Task: estimate the r2SCAN+rVV10 result for KSe3 (C2).
Answer: shear modulus 6 GPa and Young modulus 15 GPa

Q: What does r2SCAN+rVV10 give for Ba2TiTe4 (P21/m)?
A: The shear modulus is 10.8 GPa, the Young modulus is 28.5 GPa, the Poisson ratio (ν) is 0.32, the crystallographic density D_x is 5.25 g/cc, the bulk modulus of elasticity is 24.4 GPa and the Ranganathan–Ostoja-Starzewski anisotropy index is 3.0.

Q: What does r2SCAN meta-GGA give for phi-AgIn2 (I4/mcm)?
A: The shear modulus is 15.3 GPa, the Young modulus is 42.4 GPa, the Poisson ratio (ν) is 0.38, the crystallographic density D_x is 8.33 g/cc, the bulk modulus of elasticity is 60.7 GPa and the Ranganathan–Ostoja-Starzewski anisotropy index is 0.29.

Task: estimate the r2SCAN+rVV10 result for AuGaSe2 (P42/m).
Answer: shear modulus 8.1 GPa, Young modulus 20.7 GPa, Poisson ratio (ν) 0.28, crystallographic density D_x 6.19 g/cc, bulk modulus of elasticity 14.4 GPa and Ranganathan–Ostoja-Starzewski anisotropy index 1.7

Q: What does r2SCAN meta-GGA give for Hf2Mn12P7 (P-6)?
A: The shear modulus is 90 GPa and the Young modulus is 208 GPa.

Task: estimate the r2SCAN meta-GGA result for IrCu2Zn6 (P-3m1).
Answer: shear modulus 34.4 GPa, Young modulus 94.8 GPa, Poisson ratio (ν) 0.38, crystallographic density D_x 9.88 g/cc, bulk modulus of elasticity 129 GPa and Ranganathan–Ostoja-Starzewski anisotropy index 11

Task: estimate the r2SCAN+D4 result for Zr5N4 (P-3m1).
Answer: shear modulus 106 GPa and Young modulus 275 GPa

Q: What does r2SCAN meta-GGA give for perovskite SrBiO3?
A: The shear modulus is 56 GPa and the Young modulus is 145 GPa.

Q: What does r2SCAN+rVV10 give for LiSn4Se5 (I4/m)?
A: The shear modulus is 25 GPa and the Young modulus is 64 GPa.

Q: What does r2SCAN meta-GGA give for CaTeO3 (calcium tellurite) (P21/c)?
A: The shear modulus is 20.1 GPa, the Young modulus is 49.1 GPa, the Poisson ratio (ν) is 0.22, the crystallographic density D_x is 4.19 g/cc, the bulk modulus of elasticity is 24.7 GPa and the Ranganathan–Ostoja-Starzewski anisotropy index is 1.5.

Q: What does r2SCAN meta-GGA give for PdAg4Au4 (I4/mmm)?
A: The shear modulus is 30.0 GPa, the Young modulus is 83.5 GPa, the Poisson ratio (ν) is 0.39, the crystallographic density D_x is 14.3 g/cc, the bulk modulus of elasticity is 132 GPa and the Ranganathan–Ostoja-Starzewski anisotropy index is 1.2.

Q: What does r2SCAN meta-GGA give for La3Ag4Zn2 (C2/m)?
A: The shear modulus is 18.5 GPa, the Young modulus is 50.2 GPa, the Poisson ratio (ν) is 0.36, the crystallographic density D_x is 7.54 g/cc, the bulk modulus of elasticity is 52.0 GPa and the Ranganathan–Ostoja-Starzewski anisotropy index is 0.54.

Q: What does r2SCAN meta-GGA give for CeCoIn5 (P4/mmm)?
A: The shear modulus is 40.7 GPa, the Young modulus is 101 GPa, the Poisson ratio (ν) is 0.24, the crystallographic density D_x is 7.98 g/cc, the bulk modulus of elasticity is 65.2 GPa and the Ranganathan–Ostoja-Starzewski anisotropy index is 0.05.
Experiment gives it a bulk modulus of 72.8 GPa.

Task: estimate the r2SCAN meta-GGA result for FeNb11O12 (I4/mmm).
Answer: shear modulus 142 GPa and Young modulus 358 GPa

Task: estimate the r2SCAN meta-GGA result for TiMo8 (I4/mmm).
Answer: shear modulus 114 GPa and Young modulus 297 GPa

Task: estimate the r2SCAN meta-GGA result for Al4C2SeS (I-4).
Answer: shear modulus 71 GPa and Young modulus 177 GPa

Task: estimate the r2SCAN+rVV10 result for AgAuSe4 (P21/m).
Answer: shear modulus 18.3 GPa, Young modulus 47.5 GPa, Poisson ratio (ν) 0.29, crystallographic density D_x 7.37 g/cc, bulk modulus of elasticity 34.3 GPa and Ranganathan–Ostoja-Starzewski anisotropy index 2.5

Task: estimate the r2SCAN meta-GGA result for La2CuSn4 (Amm2).
Answer: shear modulus 37.6 GPa, Young modulus 94.2 GPa, Poisson ratio (ν) 0.25, crystallographic density D_x 7.20 g/cc, bulk modulus of elasticity 62.9 GPa and Ranganathan–Ostoja-Starzewski anisotropy index 0.38

Q: What does r2SCAN meta-GGA give for LaPd2PtGe (I4mm)?
A: The shear modulus is 42.7 GPa, the Young modulus is 116 GPa, the Poisson ratio (ν) is 0.35, the crystallographic density D_x is 10.7 g/cc, the bulk modulus of elasticity is 130 GPa and the Ranganathan–Ostoja-Starzewski anisotropy index is 0.12.

Task: estimate the r2SCAN meta-GGA result for CuPS3 (P42/mnm).
Answer: shear modulus 15.6 GPa, Young modulus 40.3 GPa, Poisson ratio (ν) 0.29, crystallographic density D_x 3.00 g/cc, bulk modulus of elasticity 27.3 GPa and Ranganathan–Ostoja-Starzewski anisotropy index 0.82

Q: What does r2SCAN meta-GGA give for CaAg5F8 (I-4)?
A: The shear modulus is 8.8 GPa, the Young modulus is 25.2 GPa, the Poisson ratio (ν) is 0.43, the crystallographic density D_x is 6.42 g/cc, the bulk modulus of elasticity is 56.7 GPa and the Ranganathan–Ostoja-Starzewski anisotropy index is 26.

Q: What does r2SCAN meta-GGA give for Ba2Pd4InGe (P-3m1)?
A: The shear modulus is 20.9 GPa, the Young modulus is 56.1 GPa, the Poisson ratio (ν) is 0.34, the crystallographic density D_x is 7.42 g/cc, the bulk modulus of elasticity is 57.0 GPa and the Ranganathan–Ostoja-Starzewski anisotropy index is 1.2.

Q: What does r2SCAN meta-GGA give for Ca2TiTa2N5 (R3m)?
A: The shear modulus is 159 GPa and the Young modulus is 387 GPa.

Q: What does r2SCAN meta-GGA give for VMnFe (P3m1)?
A: The shear modulus is 74.9 GPa, the Young modulus is 185 GPa, the Poisson ratio (ν) is 0.24, the crystallographic density D_x is 7.17 g/cc, the bulk modulus of elasticity is 117 GPa and the Ranganathan–Ostoja-Starzewski anisotropy index is 0.09.